First-principles data

K4Np3S8 in R-3m | r²SCAN+rVV10 | average Bader charge of K: 0.82 e | average Bader charge of Np: 2.06 e | average Bader charge of S: -1.18 e
rhombohedral K3Ac3PuSe8 in R-3m, No. 166 | r²SCAN+rVV10 | energy above hull (E_hull): 61 meV per atom | cohesive energy E_c: 4.60 eV per atom | mass density: 5.27 g/cm3 | heat of formation with spin-orbit effects included: -1.964 eV per atom
BN in F-43m, +1.2% shear strain between [110] and [001] | PBEsol | median optical transition energy: 12.17 eV | total energy per atom referenced to zero strain: 1.207 meV per atom | tangential stress: 5.482 GPa
IrSbS4 in C2/m | r²SCAN+rVV10 | calculated V(∂E_g^dir/∂V): 1.76 eV | bulk modulus under hydrostatic loading: 26.6 GPa
tetragonal NbPd12Al3 in P4/mmm, No. 123, zinc substitutional on palladium (site 2 of 5), 8.33% Zn-doped | HSE12s | N(E) within ~0.4 eV of E_F: 0.173 states/eV per atom
Sc4CCl5 in C2/m | r²SCAN | interband contribution to ε_2 at 3 eV: 2.1 | interband contribution to ε_2 at 5 eV: 3.0
geikielite (MgTiO3) | rev-vdW-DF2 | unit cell dimension a: 5.072 Å | c-axis lattice parameter: 13.929 Å [measured: a = 5.054, c = 13.898 Å (ilmenite, ceramic, hexagonal setting, X-ray diffraction)]
tetragonal HoBi2O4I in P4/mmm, No. 123 | r²SCAN | single-axis rms displacement u_rms (Ho, 0 K): 0.032 Å | single-axis rms displacement u_rms (Bi, 0 K): 0.030 Å | single-axis rms displacement u_rms (O, 0 K): 0.056 Å | single-axis rms displacement u_rms (I, 0 K): 0.044 Å
orthorhombic Mg2GeS4 in Pnma, No. 62 | r²SCAN | energy above hull (E_hull): 0.0 meV per atom | cohesive energy E_c: 3.90 eV per atom | mass density: 2.87 g/cm3
hexagonal TiCuSi in P-62m, No. 189 | r²SCAN | mean local plus induced spin moment per Ti atom: 0.74 μB
low-temperature 2H-BaMnO3 | r²SCAN+U | net spin moment: 0.00 Bohr magnetons per atom
trigonal Hf6C in P-31m, No. 162 | HSE06 | lowest zone-centre optic mode frequency (negative when imaginary): 89.51 1/cm
trigonal MnTi3S6 in P-31c, No. 163 | r²SCAN | principal EFG component V_zz at the Mn site: -2.30 ×10²¹ V/m² | EFG asymmetry (Mn): 0.00 | Mn NQCC (absolute value): 18.4 MHz | highest Mn NQR frequency: 5.51 MHz | principal EFG component V_zz at the S site: 2.35 ×10²¹ V/m² | EFG asymmetry (S): 0.31
tetragonal Y2CoCu3Ga4 in P-4m2, No. 115 | r²SCAN | Cu–Ga nearest-neighbor distance: 2.38 Å | Co–Ga nearest-neighbor distance: 2.40 Å | Y–Ga nearest-neighbor distance: 3.11 Å
orthorhombic ZnAlON in Pca21, No. 29 | r²SCAN | Zn a-axis RMS displacement at 298 K: 0.089 Å | b-axis RMS displacement of Zn at 298 K: 0.098 Å | rms thermal displacement of Zn atoms parallel to c at 298 K: 0.085 Å | Al a-axis RMS displacement at 298 K: 0.064 Å | b-axis RMS displacement of Al at 298 K: 0.069 Å | rms thermal displacement of Al atoms parallel to c at 298 K: 0.063 Å
monoclinic Ag3UCl2F6 in C2/m, No. 12 | r²SCAN+U | occupation n_4d per Ag atom: 9.9 | band center ε_4d − E_VBM of occupied Ag states: -1.71 eV | occupation n_6d per U atom: 1.3 | band center ε_6d − E_VBM of occupied U states: -5.65 eV | occupation n_5f per U atom: 2.4 | band center ε_5f − E_VBM of occupied U states: -3.07 eV
trigonal Cs3Hg2F9 in P-3m1, No. 164 | r²SCAN shifted to the HSE06 gap | calculated offset of the absorption onset above the band gap: 0.00 eV | direct optical absorption onset E_onset at 10 μm⁻¹: 0.70 eV | 589 nm absorption coefficient due to k-conserving transitions: 16 per μm | η_max of an ideal 0.5 μm thick solar cell (direct transitions only): 12.7 %
cubic Cs4Pa3USe12 in Im-3m, No. 229 | r²SCAN+rVV10 | principal EFG component V_zz at the Cs site: -0.20 ×10²¹ V/m² | EFG asymmetry (Cs): 0.01 | Cs NQCC (absolute value): 0.017 MHz | highest Cs NQR frequency: 0.004 MHz
monoclinic C4H21NO6 in P21/m, No. 11 | r²SCAN+rVV10 | conduction-band effective mass along the [101] axis: 0.75 m0 | electron effective mass along the b axis: 0.83 m0 | electron effective mass along an axis tilted 7 degrees from [10−1]: 1.1 m0
tetragonal PuPoO4 in I41/amd, No. 141 | r²SCAN | energy above hull (E_hull): 44 meV per atom | cohesive energy E_c: 5.09 eV per atom | mass density: 10.76 g/cm3 | heat of formation with spin-orbit effects included: -2.185 eV per atom
orthorhombic Y2ZrRu in Imm2, No. 44 | r²SCAN | principal EFG component V_zz at the Zr site: 7.55 ×10²¹ V/m² | EFG asymmetry (Zr): 0.18 | Zr NQCC (absolute value): 32.1 MHz | highest Zr NQR frequency: 9.58 MHz | principal EFG component V_zz at the Ru site: -11.3 ×10²¹ V/m² | EFG asymmetry (Ru): 0.52
tetragonal Ca2AgAl in P4/mmm, No. 123 | r²SCAN | interband contribution to ε_2 at 0.5 eV: 62 | interband contribution to ε_2 at 0.75 eV: 37 | interband contribution to ε_2 at 1 eV: 18 | interband contribution to ε_2 at 1.25 eV: 10 | interband contribution to ε_2 at 1.5 eV: 9.0 | interband contribution to ε_2 at 2 eV: 7.3
orthorhombic LaNiGe2 in Cmcm, No. 63, (010) slab, Ge-terminated, with La beneath | r²SCAN | WF: 4.51 eV
monoclinic Tl2AgUSe4 in P2/m, No. 10 | r²SCAN+rVV10 | electron effective mass along the b axis: 2.6 m0 | electron effective mass along an axis tilted 2 degrees from [10−1]: 3.5 m0 | electron effective mass along an axis tilted 13 degrees from [101]: 8.8 m0
monoclinic La2Br5 in P21/m, No. 11, 300 K | r²SCAN+rVV10 | median v_g of heat-carrying phonons along the direction of lowest κ: 1.0 km s⁻¹ | median lifetime of heat-carrying phonons along the direction of lowest thermal conductivity: 14 ps
Sr3Co(CN)3 in P63/m | r²SCAN | energy above hull (E_hull): 0.0 meV per atom | cohesive energy E_c: 5.47 eV per atom | mass density: 3.78 g/cm3
baddeleyite-type HfO2, carbon–zirconium complex (C_O–Zr_Hf) | PBE0 | charge-state transition level (3+/4+) referenced to the VBM: 2.99 eV | charge-state transition level (+/3+) referenced to the VBM: 3.22 eV | charge-state transition level (2−/+) referenced to the VBM: 3.36 eV
orthorhombic Al10Ge2O19 in Cmc21, No. 36 | r²SCAN shifted to the HSE06 gap | direct optical absorption onset E_onset at 1 μm⁻¹: 5.47 eV | calculated offset of the absorption onset above the band gap: 1.31 eV | direct optical absorption onset E_onset at 10 μm⁻¹: 7.07 eV | 589 nm absorption coefficient due to k-conserving transitions: 0.00 per μm | η_max of an ideal 0.5 μm thick solar cell (direct transitions only): 0.0 %
Zr2BS in P63/mmc | r²SCAN | calculated VBM–CBM gap: 0.00 eV
orthorhombic ordered WGe0.5Si1.5 in Amm2, No. 38 | PBEsol | electron-phonon coupling parameter: 0.111 | electronic mean free path ℓ at 300 K: 31.72 nm
trigonal BiScSbO6 in P-31c, No. 163 | r²SCAN | rigidity modulus: 75.7 GPa | tensile modulus: 194 GPa | transverse contraction ratio: 0.28 | mass density: 6.73 g/cm3 | bulk modulus under hydrostatic loading: 144 GPa | Ranganathan–Ostoja-Starzewski anisotropy index: 0.37
KNiF3(110) on top of YFeO3(001) | r²SCAN+rVV10 | interfacial work of separation: 2.19 J m⁻² | shortest nearest-neighbour distance across the interface: 1.99 Å | interfacial dipole: 0.436 eV